Simulation summary

[r²SCAN+rVV10] C11H16NO5P (P2_1, monoclinic): atomic volume = 9 Å3/atom
[r²SCAN+rVV10] NaSbS2 (C2/m, monoclinic): atomic volume = 23 Å3/atom; vs experiment: NaSbS2 (P-1): volume 23.95 Å³/atom (diffraction)
[r2SCAN meta-GGA] Cu8Se3S3 (R-3m): atomic volume = 17 Å3/atom
[r2SCAN meta-GGA] post-perovskite CaRuO3: atomic volume = 11 Å3/atom; vs experiment: CaRuO3 (Pnma): volume 11.29 Å³/atom (diffraction)
[r2SCAN meta-GGA] LaNbSn2 (Amm2, orthorhombic): atomic volume = 27 Å3/atom
[vdW-DF2] CaCoRuSiGe (P4mm, tetragonal): atomic volume = 18 Å3/atom
[r²SCAN+rVV10] K3TaTe4 (Pmn21): atomic volume = 40 Å3/atom
[r²SCAN+rVV10] Zn (P6/mmm, hexagonal): atomic volume = 17 Å3/atom; vs experiment: Zn (P63/mmc): volume 15.21 Å³/atom (diffraction)
[DFT (PBEsol)] LaPd2Al2 (P4/nmm, tetragonal): atomic volume = 19 Å3/atom
[r²SCAN0] ErOF (R-3m): atomic volume = 13 Å3/atom
[DFT-LDA] NaScAg2Cl6 (R3): atomic volume = 22 Å3/atom
[r²SCAN+D3(BJ)] C18H10Cl2N2O4 (P2_1/c, monoclinic), under an applied pressure of 6 GPa: atomic volume = 8 Å3/atom; vs experiment: C18H10Cl2N2O4 (P21/c) at ambient pressure: volume 10.73 Å³/atom (300 K, diffraction)